formula & symmetry & case & functional & computed Eg [eV] & measured \\
\hline
In2Al2B3N7 & Imm2 & - & r²SCAN & 1.98 & - \\
LaP5O14 & P1 & - & HSE & 7.48 & - \\
Cu2KRbTe2 & P2/m, no. 10 & - & HSE06 with spin-orbit coupling & 1.31 & - \\
Cu2AuLa3 & P4/mmm, no. 123 & with the lattice vectors of La3AuZn2 & GGA-PBEsol & 0.00 & - \\
antimony trifluoride & Ama2, no. 40 & - & HSE & 5.86 & optical gap = 4.3 eV (UV-vis-NIR absorption edge) \\
ReRb3H6 & Fm-3m, no. 225 & - & r²SCAN & 0.00 & - \\
Ru2SrSiP & I4mm, no. 107 & - & r²SCAN & 0.00 & - \\
Al4SiGe3P4 & Cm, no. 8 & under biaxial strain of +2% in the (001) plane, other dimensions fixed & MVS & 1.06 & - \\
Ta2NbB6 & R-3m & - & HSE & 0.00 & - \\
Sr2LaNi & P4mm & on the lattice of Ca2LaNi & HSE & 0.00 & - \\
ZnRb2H4 & Pnma, no. 62 & - & HSE & 5.19 & - \\
Ba3GeO5 & I4/mcm, no. 140 & - & GW (G0W0@r2SCAN) & 5.20 & - \\